With r2SCANh, we obtain for Cd₅OS₄ (I-4m2) a theoretical minimum direct energy gap of 1.724 eV. Calculations on C₉H₈BrNO₂ (P-1) (at 4 GPa) with r2SCANh yield a theoretical minimum direct energy gap of 2.398 eV. Calculations on Rb₂ZrBr₅I (I4mm) with HSE yield a theoretical minimum direct energy gap of 3.400 eV. With rVV10, we obtain for ScBrI2 (C2/m) a theoretical minimum direct energy gap of 1.170 eV. Calculations on zinc-blende aluminum arsenide (F-43m) (-2% biaxial strain in the (111) plane) with DSH yield a theoretical minimum direct energy gap of 3.196 eV. In the lab, unstrained AlAs (zincblende, F-43m) shows a smallest direct gap of 3.0 eV. Calculations on Cs₂KSbF₆ (Fm-3m) with HSE yield a theoretical minimum direct energy gap of 5.522 eV. With HSE, we obtain for CsRbK₄Te₂H₂ (I4/mmm) (-4.5% uniaxial strain along [110]) a theoretical minimum direct energy gap of 3.086 eV. Calculations on Rb4SeTe (R-3m) (-1.2% biaxial strain in the (11-20) plane) with HSE yield a theoretical minimum direct energy gap of 2.676 eV, an elastic strain energy of 0.976 meV/atom and an average in-plane stress (tensile positive) of -0.275 GPa. Calculations on NaAgBaFeV2O8 (P3m1) (-1% biaxial strain in the (0001) plane) with HSE (remark: doubtful: a missing or small moment may come from starting with too little spin, or none) yield a theoretical minimum direct energy gap of 3.136 eV. Calculations on hexagonal barium fluoride with optB88-vdW yield a theoretical minimum direct energy gap of 6.058 eV. Measurements on BaF2 (Fm-3m) find a smallest direct gap of 11.0 eV (far-UV reflectance). Calculations on Y2ScInN4 (P4mm) (+2% biaxial strain in the (001) plane, other dimensions held) with HSE yield a theoretical minimum direct energy gap of 1.514 eV. With HSE06+D3, we obtain for C₅H₇F₂N₅ (Pnma) a theoretical minimum direct energy gap of 4.519 eV. Calculations on Ti₂PtNiGe₂ (R3m) with TPSS yield a theoretical minimum direct energy gap of 1.122 eV. Calculations on Cd2Hg4S3Se3 (P3m1) with HSE yield a theoretical minimum direct energy gap of 0.375 eV. With HSE, we obtain for Cd₄ZnSTeSe₃ (C2) a theoretical minimum direct energy gap of 1.515 eV. Calculations on ordered Cs₀.₇₅Rb₀.₂₅Au (Pm-3m) with B3PW91 yield a theoretical minimum direct energy gap of 2.886 eV. Calculations on titanium trisulfide (TiS₃) (P2₁/m) (+1.8% shear strain between [100] and [010]) with HSE06+D3 yield a theoretical minimum direct energy gap of 1.042 eV, an elastic strain energy of 0.700 meV/atom and a shear stress of 0.661 GPa. Measurements on unstrained TiS3 (P21/m) find a band gap of 1.0 eV. With r2SCAN0, we obtain for Ba₃CaAg₄Se₂Te₂F₄ (I4mm) (+2.4% biaxial strain in the (001) plane) a theoretical minimum direct energy gap of 2.843 eV. Calculations on RbLiZnO₂ (P3m1) with r²SCAN yield a theoretical minimum direct energy gap of 2.329 eV. With r²SCAN, we obtain for Hg2Zn3Te5 (Cm) a theoretical minimum direct energy gap of 0.693 eV. With HSE, we obtain for Cd₄Se₂STe (Pm) a theoretical minimum direct energy gap of 1.147 eV. With HSE, we obtain for magnesium metagermanate (MgGeO₃) (R3) a theoretical minimum direct energy gap of 4.745 eV. Experiment gives MgGeO3 (Pbca) an optical gap of 5.68 eV (polycrystal, 295 K, diffuse reflectance). Calculations on Mg3CdTe4 (P-43m) with DD-r2SCANH yield a theoretical minimum direct energy gap of 3.194 eV. Measurements on Mg3CdTe4 (alloy, F-43m) find a band gap of 2.8 eV (film). With HISS+SOC, we obtain for barium aluminum niobate (Ba₂AlNbO₆) (Fm-3m) (at 6 GPa) a theoretical minimum direct energy gap of 5.253 eV.